First-principles data

HSE06 run on V2CSn [No. 166] finished: average volume per atom = 13.6 Å3/atom
r²SCAN+rVV10 run on 1T-TaS2 [P-3m1] finished: average volume per atom = 19.5 Å3/atom; vs experimental value: TaS2 (Fmm2): volume = 35.06 Å³/atom (diffraction)
HSE06 run on silver indium telluride [No. 122], 1 GPa finished: average volume per atom = 33.4 Å3/atom; vs experimental value: AgInTe2 (I-42d) at ambient pressure: volume = 33.02 Å³/atom (diffraction)
PBEsol run on CdHfSc4 [No. 123] finished: average volume per atom = 22.3 Å3/atom
HSE06+D3(BJ) run on Mo3NbSe7Te [No. 156], 4.5 GPa finished: average volume per atom = 18.5 Å3/atom
r²SCAN+rVV10 run on Bi2Ba3 [No. 122] finished: average volume per atom = 45.3 Å3/atom
r2SCAN run on Al3GaAg3 [No. 176] finished: average volume per atom = 16.7 Å3/atom
r2SCAN run on Ga2Cr3VC2 [No. 156] finished: average volume per atom = 11.5 Å3/atom
PBEsol run on Zr3TaSi4C8 [P1] finished: average volume per atom = 12.4 Å3/atom
r2SCAN run on BiRa2CsO5 [No. 71] finished: average volume per atom = 20.5 Å3/atom
r2SCAN run on tantalum diarsenide [No. 12] finished: average volume per atom = 18.1 Å3/atom
PBEsol run on Ti2YCeLa2O10 [No. 6] finished: average volume per atom = 14.4 Å3/atom
r2SCAN run on Mg4PdAu5 [C2/m] finished: average volume per atom = 17.1 Å3/atom
r²SCAN+rVV10 run on TiAcRbSe4 [No. 11] finished: average volume per atom = 31.9 Å3/atom
r2SCAN run on PtRu2 [No. 139] finished: average volume per atom = 14.1 Å3/atom
r2SCAN run on SnSc5 [No. 65] finished: average volume per atom = 23.7 Å3/atom
r2SCAN run on silver(I) nitrate [No. 161] finished: average volume per atom = 12.6 Å3/atom; vs experimental value: AgNO3 (Pbca): volume = 12.97 Å³/atom (diffraction)
r²SCAN+U run on FeSr3SbO7 [No. 107] finished: average volume per atom = 13.7 Å3/atom
PBEsol run on Al3Ga4SbAs6 [No. 160] finished: average volume per atom = 23.7 Å3/atom
r2SCAN run on Zr3Eu5S12 [No. 189] finished: average volume per atom = 23.3 Å3/atom
PBEsol run on GeSi3O8 [No. 12] finished: average volume per atom = 8.2 Å3/atom
r2SCAN run on Ti3Sm4O12 [No. 148] finished: average volume per atom = 11.6 Å3/atom
r²SCAN+rVV10 run on InFr2Cl4 [No. 139] finished: average volume per atom = 35.7 Å3/atom
r²SCAN+rVV10 run on VTa4Te4 [No. 55] finished: average volume per atom = 26.8 Å3/atom